Calculated properties

Hole transport in GaSiTe (space group #166) was studied in HSE06 + SOC, where its Seebeck coefficient at 300 K (doping 1e+18 per cm³) equals 356 μV/K, its Seebeck coefficient at 300 K (doping 1e+19 per cm³) equals 172 μV/K and its Seebeck coefficient at 300 K (doping 1e+20 per cm³) equals 53 μV/K.

La3Ni2Ag2Si4 (space group #71) was studied in r²SCAN, where its interband ε2 (3 eV) equals 10 and its interband ε2 (5 eV) equals 7.8.

K2CaCdSb2 (space group #115) was studied in r2SCAN+rVV10 shifted to the HSE06 gap, where its refractive index at 589 nm (across c) equals 3.55 and its refractive index at 589 nm (along c) equals 3.39.

Within PBEsol, MnRu8Pt2Pd (space group #38) (remark: not the ground state) is found to have an energy of formation of 0.1 eV per atom.

AgZnSiBO5 (space group I-4) was studied in a learned potential, on a structure that the potential relaxed and DFT didn't, where its volume by a learned potential, on a structure that it relaxed and DFT didn't equals 14.96 Å³ per atom, its formation energy by a learned potential, on a structure that it relaxed and DFT didn't equals -2.156 eV per atom and its energy above rivals by a learned potential, on a structure that it relaxed and DFT didn't equals 116 meV per atom.

Within r²SCAN, AlIrO4 (space group #109) is found to have a nearest neighbours (Al–O) of 1.86 Å and a nearest neighbours (Ir–O) of 1.91 Å.

Within MS0, Sc4BiS3 (space group #139) ([110] axis strained uniaxially by +1%) is found to have a density of states within about 0.2 eV of the Fermi level of 0.477 states/eV per atom.

Within HSE06, BaYb2O4 (space group Pnma) is found to have a theoretical band gap of 4.5 eV.

Sc4InSnN (space group #63) was studied in r²SCAN, where its electrons per atom (filled shells, Sn 5s) equals 1.4, its band centre from the Fermi level (filled shells, Sn 5s) equals -7.79 eV, its electrons per atom (filled shells, Sn 5p) equals 3.4, its band centre from the Fermi level (filled shells, Sn 5p) equals -2.28 eV, its electrons per atom (filled shells, N 2p) equals 4.2 and its band centre from the Fermi level (filled shells, N 2p) equals -4.51 eV.

Within r2SCAN+rVV10 shifted to the HSE06 gap, CuHgMnSnSe4 (space group I-4) is found to have a theoretical onset above band gap of 0.07 eV, an onset of direct absorption at 10 per μm of 0.53 eV, a direct absorption at 589 nm of 21 per μm and an efficiency of an ideal solar cell 0.5 μm thick by direct absorption of 11.7 %.

Within r2SCAN+rVV10, La7PBr12 (space group #148) is found to have a volume of 34 Å³ per atom.

Al4GaN4As (space group #119) ([001] axis strained uniaxially by +3%) was studied in WC, where its density of states within about 0.2 eV of the Fermi level equals 0.121 states/eV per atom.

Within r²SCAN, MnPtGa (space group #189) is found to have a net moment of 1.3 μB per atom. When MnPtGa (Ni2In type, P63/mmc) is measured, the saturation moment per atom is 1.05 μB (powder, magnetometry).

MgCdSeTe (space group R3m) (-2% biaxial strain in the (10-10) plane) was studied in PBEsol, where its lowest optical phonon at the zone centre (negative if imaginary) equals 32.90 cm⁻¹.

Within r²SCAN, SrYMg6 (space group #38) is found to have a shear modulus of 11.8 GPa, a Young's modulus of 31.8 GPa, a Poisson ratio of 0.35, a density of 2.46 g/cm³, a hydrostatic bulk modulus of 34.0 GPa and a universal anisotropy index of 5.3.

Within HSE06 + SOC, hole transport in La3YSc4O12 (space group #6) is found to have a Seebeck coefficient at 900 K (doping 1e+18 per cm³) of 835 μV/K, a Seebeck coefficient at 900 K (doping 1e+19 per cm³) of 637 μV/K, a Seebeck coefficient at 900 K (doping 1e+20 per cm³) of 439 μV/K and a Seebeck coefficient at 900 K (doping 1e+21 per cm³) of 243 μV/K.